rev-vdW-DF2 predicts that a 2D sheet of NiP2Se6Sn [C2] (2L) has a cleavage energy of 0.30 J/m2.
DFT-LDA gives B2 ScRu [Pm-3m] (+0.5% biaxial strain in the (001) plane) a volume per atom of 15.6 Å3/atom. Experimentally, unstrained ScRu (Pm-3m) has a volume of 16.43 Å³/atom (diffraction).
r²SCAN predicts that NbTe2Tl [R3m] has an energy width of the hyperbolic regime of 0.00 eV, a C* value in CIELAB colour space of 9, a CIELAB lightness of 72, a CIELAB red–green component of -9, a CIELAB b* of 2 and a minimum ħω_p over polarizations of 1.16 eV.
GGA-PBEsol gives VIrSn4 [I4/mcm] a net magnetization of 0.48 μB per atom.
r2SCAN+rVV10 predicts that TlGe2SbSe6 [P1] has a density ρ of 5.43 g/cm^3 and an E_coh of 3.26 eV per atom.
r2SCAN+rVV10 predicts that Ag3BrTe [R3] has a volume per atom of 24.7 Å3/atom.
r²SCAN gives GeN6WZr2 [R3] a computed band gap Eg of 2.06 eV.
r2SCAN+rVV10 gives Ag2HgI4 [I-4] a formation energy with respect to competing phases of 5 meV atom⁻¹.
r²SCAN predicts that Si5Sn [I-4m2] (-1.5% (001) biaxial strain) has an elastic strain energy of 5.044 meV atom⁻¹ and an average in-plane stress (tensile positive) of -2.468 GPa.
r²SCAN gives δ′-NTi2 a lowest principal value of ρe-ph at room temperature from the r2SCAN functional of 34.96 uOhm cm, a resistivity anisotropy ρ_max/ρ_min (r2SCAN) of 1.32, a phonon-limited resistivity at 77 K from the Ziman formula (r2SCAN) of 3.95 uOhm cm, a r2SCAN phonon-limited TCR at room temperature of 0.419 % per K, a Drude relaxation time at room temperature (r2SCAN) of 13.4 fs and a Drude plasma frequency calculated with r2SCAN of 3.09 eV.
r2SCAN+U gives Ba4Ni3O9 [P-6m2] a density ρ of 6.26 g/cm^3 and a formation energy with respect to competing phases of 62 meV atom⁻¹.
PET-OMat-S (machine-learned potential) gives AgGa2Ti [I-4m2] a bulk modulus B0 of 92 GPa.
r2SCAN+rVV10 gives Ag2KS4Sb [I-42m] a DOS effective mass of electrons mde of 0.26 m_e, an effective electron mass mn* in the direction of lowest mass of 0.26 m_e, an electron effective mass in the heaviest direction of 0.32 m_e, an energy of the next band above the CBM at the same k-point, relative to the CBM of 2.14 eV, a density of states effective mass of holes mdh of 0.59 m_e and a hole effective mass in the lightest direction of 0.49 m_e.
r2SCANh predicts that KRuO3 [P63/mmc] has a volume per atom of 15.2 Å3/atom.
HSE gives BrHg2Sb [Pmma] a computed band gap Eg of 0.94 eV.
r2SCAN+U gives Cs4NiO5 [P-1] a volume per atom of 24.6 Å3/atom.
r²SCAN predicts that Sc3Si2 [P4/mbm] has a volume per atom of 19.4 Å3/atom.
PBE+D3(BJ) predicts that BaAlGe [P-6m2] has a Debye characteristic temperature from elastic data of 300.9 K.
HSE predicts that the (11-20) face of Ag2BrCl2Li [P3m1] (3.8-Å-thick slab) has a computed direct band gap of 3.931 eV.
r2SCAN+rVV10 predicts that O6P4S4 [I-4c2] has a formation energy per atom of -1.35 eV per atom.
CHGNet 0.3.0 (machine-learned potential) gives La2MgO6Ti [P2_1/c] (under uniaxial strain of -1.6% in the [100] direction) a volume per atom of 12.5 Å3/atom. Experiment gives unstrained La2MgO6Ti (P21/c) a volume of 12.10 Å³/atom (diffraction).
r²SCAN gives BaAl2NF5 [Immm] a density ρ of 4.16 g/cm^3, a formation energy with respect to competing phases of 511 meV atom⁻¹ and an E_coh of 5.06 eV per atom.
LDA (VWN) predicts that NaCl-type SrTe (-0.8% (001) biaxial strain) has a harmonic mean of the directional hole effective masses of 0.319 m_e.
r2SCAN+U gives BaF6Ni2 [Pnma] a density ρ of 4.89 g/cm^3 and a formation energy with respect to competing phases of 32 meV atom⁻¹.
PBEsol, Reuss's bound at 300 K gives Ga12PtY4 [Im-3m] a PBEsol-calculated K_Reuss at room temperature of 84.9 GPa.
r2SCAN+U gives CoMnO4V [Imma] a formation energy per atom of -1.97 eV per atom.
r²SCAN gives Ge2Ru2Sr [I4/mmm] a DOS asymmetry about the Fermi level (excess of states just below over just above) of -21 % and a density of states on the low-DOS side of the Fermi energy of 0.32 per eV per atom.
GGA-PBEsol predicts that C2SiTi [P3m1] (remark: without LO-TO splitting) has a top zone-centre optical mode of 721 cm⁻¹.
GGA-PBEsol gives GeSiCSn [P3m1] a cell length a of 3.680 Å, a c lattice constant of 18.67 Å, a density ρ of 5.264 g/cm^3 and a mean nearest-neighbour (NN) spacing of 2.126 Å.
rev-vdW-DF2 gives Ta2WSi6 [C222] a volume per atom of 14.2 Å3/atom.
GGA-PBEsol predicts that pyrite CuS2 has a bulk modulus B0 of 94 GPa. In the lab, it shows a bulk modulus of 99 GPa (powder, synchrotron X-ray diffraction in a diamond anvil cell to 29.6 GPa).
GGA-PBEsol gives the (100) face of ordered W0.5Mo0.5Si2 [C2/m] (12.1-Å-thick slab) a mean nearest-neighbour (NN) spacing of 2.561 Å, a geometric slab thickness excluding atomic radii of 10.21 Å and a minimum distance between any two atoms of 2.509 Å.